Calculated properties

Compound, Symmetry, Case, Theory, Atomic volume [Å^3/atom], measured
C₂H₈FN₄O₄P, Cc, under 4.5 GPa, r2SCAN+D3(BJ), 7.7, "C2H8FN4O4P (Cc) at ambient pressure: volume 9.40 Å³/atom (120 K, diffraction)"
CdₓZn₁₋ₓTe (x = 0.629), F4̄3m, random solid solution, r2SCAN+rVV10, 32.0, -
Co2 Pd1 Si2, P4/mbm, -, r2SCAN+rVV10, 11.4, -
C3 Mo2 Nb3 Ti1, P3m1, -, r²SCAN, 13.3, -